Calculated properties

CaMgGa2 (Pnma) / r²SCAN / average Bader charge of Ca: 1.39 e / average Bader charge of Mg: 1.42 e / average Bader charge of Ga: -1.40 e
Pm-3m FeCo(110) on R-3m RbErS2(10-14) / r²SCAN+rVV10 / minimum atom–atom distance between film and substrate: 2.39 Å / interface dipole Δ: 2.34 eV
zinc-blende CdS (#216), native S interstitial / r²SCAN with HSE06 band edges / number of unpaired spins in charge state +2: 0.00 / number of unpaired spins in charge state +1: 1 / number of unpaired spins in charge state 0: 0.00
AsSeBr (#11) / r²SCAN+D3(BJ) / calculated bandgap energy: 1.22 eV
cubic Mg$_{2}$Ge (111) with a tetragonal AlGaAs$_{2}$ (100) [zincblende (110)] overlayer / r²SCAN+rVV10 with HSE06 band edges / valence band step from Mg$_{2}$Ge to AlGaAs$_{2}$: -0.504 eV / conduction band step from Mg$_{2}$Ge to AlGaAs$_{2}$: 0.825 eV
HfTi2Sn (P4/mmm) / r²SCAN / Fermi-level DOS projected onto Hf 5d orbitals (per eV per Hf atom): 1.20 / Fermi-level DOS projected onto Ti 3d orbitals (per eV per Ti atom): 1.03 / Fermi-level DOS projected onto Sn 5s orbitals (per eV per Sn atom): 0.008 / Fermi-level DOS projected onto Sn 5p orbitals (per eV per Sn atom): 0.17
Ca$_{3}$Al$_{2}$N$_{4}$ (calcium aluminum nitride) (#52) / r²SCAN / heat of formation: -1.33 eV per atom
Al2Ti8N7 (R-3m), (0001) surface / r²SCAN / surface energy γ: 1.19 J m-2
Mn$_{3}$O$_{2}$F$_{4}$ (#136), 300 K / r²SCAN+U / frequency at which the normalised accumulated lattice thermal conductivity reaches 50%: 83 1/cm / frequency at which the normalised accumulated lattice thermal conductivity reaches 90%: 200 1/cm
SrCr10O15 (Cmce) / r²SCAN+U / volume per atom: 10.5 Å3/atom; vs experiment: volume = 10.18 Å³/atom (diffraction)
VFe2Pt8 (C2/m) / r²SCAN (remark: metallic, and in good metals electrons carry most of the heat) / Pugh's ratio B/G: 2.71 / longitudinal sound velocity v$_{L}$: 4.45 km/s / S-wave velocity V$_{S}$: 2.21 km/s / average sound speed v$_{avg}$: 2.48 km/s / Debye temperature T$_{D}$: 302 K / minimum lattice thermal conductivity: 0.82 W m⁻¹ K⁻¹
CaTi(BO3)2 (R-3), electrons / r²SCAN+SOC (remark: The electrons are so heavy that they may hop rather than move in bands, which the calculation assumes) / thermopower at 600 K for a doping level of 1e+18 cm⁻³: -884 uV/K / thermopower at 600 K for a doping level of 1e+19 cm⁻³: -686 uV/K / thermopower at 600 K for a doping level of 1e+20 cm⁻³: -487 uV/K / thermopower at 600 K for a doping level of 1e+21 cm⁻³: -289 uV/K
SrLa$_{2}$Se$_{4}$ (strontium lanthanum selenide) (#122), (100) surface / r²SCAN / surface energy γ: 0.63 J m-2
Cs$_{2}$LiScAs$_{2}$ (cesium lithium scandium arsenide) (#72) / r²SCAN+rVV10 / electric field gradient V$_{zz}$ at As: 7.52 ×10²¹ V/m² / EFG asymmetry parameter η at the As site: 0.30 / As quadrupolar coupling magnitude: 56.6 MHz / highest NQR transition frequency for As: 28.7 MHz
ordered HgSe$_{0.5}$S$_{0.5}$ (#1) / rVV10 / highest Gamma-point phonon wavenumber of the calculated cell: 301.0 1/cm / enthalpy of mixing ΔH$_{mix}$ from the P3221 end members HgSe and HgS: 5.932 meV atom⁻¹
Co$_{3}$Ni intermetallic (#166) / LDA+SOC / net spin moment: 1.30 μB per atom